First-principles data

We ran r2SCAN meta-GGA on Cr3VTa2 (No. 166) and found that its colour parameter L* is 84, its CIELAB red-green coordinate a* is -2, its CIELAB b* (+ yellow, − blue) is 0.00 and its chroma (C*ab) is 2. When Ba2GaSnP (P21/m) is calculated with r²SCAN+rVV10, the computed band gap in the presence of spin-orbit coupling is 0.00 eV. When AlCu2Pt6 (No. 136) is calculated with r2SCAN meta-GGA, the unscreened Drude plasma frequency ħω_p is 4.08 eV, the minimum unscreened ħω_p over polarizations is 3.97 eV, the −ε1/ε2 at 633 nm is 0.63, the solar absorptivity of the opaque material is 30 %, the visible light transmission (VLT) through a 10 nm film is 21 % and the width of the energy range where the principal components of Re ε differ in sign is 0.00 eV. When Zr2TaC2 (C2/c) is calculated with r2SCAN meta-GGA, the EFG tensor eigenvalue Vzz for Ta is -22.7 ×10²¹ V/m², the quadrupole asymmetry parameter for tantalum is 0.64, the Ta quadrupolar coupling magnitude is 1740 MHz, the highest NQR transition frequency for Ta is 357 MHz, the EFG tensor eigenvalue Vzz for C is 0.52 ×10²¹ V/m² and the quadrupole asymmetry parameter for carbon is 0.41. We ran DFT (PBEsol) on a neutral vacant Si site in Au2NpSi2 (No. 139) (25-atom supercell, referenced to the pure elements) and found that its defect formation energy is 1.1 eV. We ran mBEEF on Sn2SrAs2 (No. 12) and found that its computed bandgap energy is 0.0 eV. Measurements on unstrained AgGaS2 (I-42d) find a volume of 21.30 Å³/atom (diffraction). When chalcopyrite silver gallium disulfide (No. 122) (+1% [100] uniaxial strain) is calculated with MACE-MPA-0+D3(BJ) (machine-learned potential), the cell volume per atom is 21 A^3/atom. When dicobalt triselenide (No. 148) is calculated with DFT (PBEsol), the magnetization M is 0.1 μB per atom. When a P dopant on an In site in indium monobismuthide (No. 129) (substitution level 1/16) is calculated with PET-OMat-S (machine-learned potential), the substitution energy is 0.8 eV. We ran DD-RSH-CAM on InAl5P2As4 (No. 156) and found that its computed bandgap energy is 1.5 eV. When holes in BaSi4O9 (P-6c2) is calculated with HSE06 with spin–orbit coupling, the (S²σ/τ)_max at T = 300 K is 13 ×10¹⁰ W/(m K² s), the (S²σ/τ)_max at T = 600 K is 29 ×10¹⁰ W/(m K² s) and the (S²σ/τ)_max at T = 900 K is 38 ×10¹⁰ W/(m K² s). We ran r²SCAN with spin–orbit coupling on conduction electrons in strontium thioaluminate (No. 66) and found that its 900 K Seebeck coefficient when doped to 1e+18 carriers per cubic centimeter is -652 μV K⁻¹, its 900 K Seebeck coefficient when doped to 1e+19 carriers per cubic centimeter is -455 μV K⁻¹, its 900 K Seebeck coefficient when doped to 1e+20 carriers per cubic centimeter is -262 μV K⁻¹ and its 900 K Seebeck coefficient when doped to 1e+21 carriers per cubic centimeter is -97 μV K⁻¹. When Zr6CO2 (No. 162) is calculated with r2SCAN meta-GGA, the cell volume per atom is 16 A^3/atom. We ran r2SCAN meta-GGA on Ba4OF6 (No. 137) and found that its hole effective mass in the ab plane is 28 m₀. When In2AuLa3 (No. 123) is calculated with r2SCAN meta-GGA, the colour parameter L* is 82, the CIELAB red-green coordinate a* is 0.00, the CIELAB b* (+ yellow, − blue) is 5 and the chroma (C*ab) is 5. We ran r2SCAN meta-GGA on Ca3Ir4Sn4 (I-43m) (remark: metallic, and in good metals electrons carry most of the heat) and found that its ratio of bulk modulus to shear modulus is 3.90, its longitudinal sound velocity is 4.11 km/s, its shear wave velocity is 1.80 km/s, its average sound speed v_avg is 2.03 km/s, its θ_Debye is 211 K and its amorphous limit of the lattice thermal conductivity is 0.53 W m⁻¹ K⁻¹.